DFT results

Within r²SCAN+rVV10, La2N [R-3m] is found to have an atomic volume of 26.2 Å^3/atom.
trigonal Pb₅S₈Sb₂ [P3̄m1, No. 164] was studied in r²SCAN+rVV10, where its atomic volume equals 25.5 Å^3/atom.
tetragonal In₄N₅Y [I4̄m2, No. 119] was studied in HISS, where its atomic volume equals 15.7 Å^3/atom.
tetragonal Al₂TiV₃ [P4/nmm, No. 129] was studied in DFT (r2SCAN), where its atomic volume equals 15.1 Å^3/atom.
Within MACE-MPA-0 (machine-learned potential), orthorhombic SSb₃Y₄ [Pmm2, No. 25] ((100)-plane biaxial strain: +0.5%) is found to have an atomic volume of 29.2 Å^3/atom.
rock-salt hafnium carbide [Fm3̄m, No. 225] was studied in r²SCAN-L, where its atomic volume equals 12.6 Å^3/atom.
trigonal Au₂GeSe₃ [P31m, No. 157] was studied in PET-MAD-S 1.6 (machine-learned potential), where its atomic volume equals 25.7 Å^3/atom.
Within DFT (r2SCAN), rhombohedral Cd₂In₂Pd₃ [R3̄m, No. 166] is found to have an atomic volume of 18.9 Å^3/atom.
trigonal BeCd₂S₃ [P3̄m1, No. 164] was studied in BEEF-vdW, where its atomic volume equals 18.2 Å^3/atom.
cubic cuprous oxide (Cu₂O) [Fm3̄m, No. 225] was studied in hybrid DFT (HSE06), where its atomic volume equals 11.2 Å^3/atom. In the lab, Cu2O (Pn-3m) shows a volume of 12.96 Å³/atom (diffraction).
Within GFN1-xTB (tight binding), monoclinic GaInN₂ [Cm, No. 8] is found to have an atomic volume of 14.9 Å^3/atom.
tetragonal HgSe₄SiTl₂ [I4̄2m, No. 121] (pressurized to 2 GPa) was studied in hybrid DFT (HSE06), where its atomic volume equals 26.2 Å^3/atom.
monoclinic Ir₄MoNi₂W₅ [Cm, No. 8] ((001)-plane biaxial strain: -1.2%) was studied in PET-OMAD-S (machine-learned potential), where its atomic volume equals 14.2 Å^3/atom.
Within DFT-PBEsol, tetragonal AsNiO₄ [I4₁md, No. 109] is found to have an atomic volume of 9.2 Å^3/atom.
Within DFT (r2SCAN), Rb2(AsF6)F2 [C2/m] is found to have an atomic volume of 19.2 Å^3/atom.
Within AM05, tetragonal CoRhZr₂ [P4/mmm, No. 123] is found to have an atomic volume of 16.3 Å^3/atom.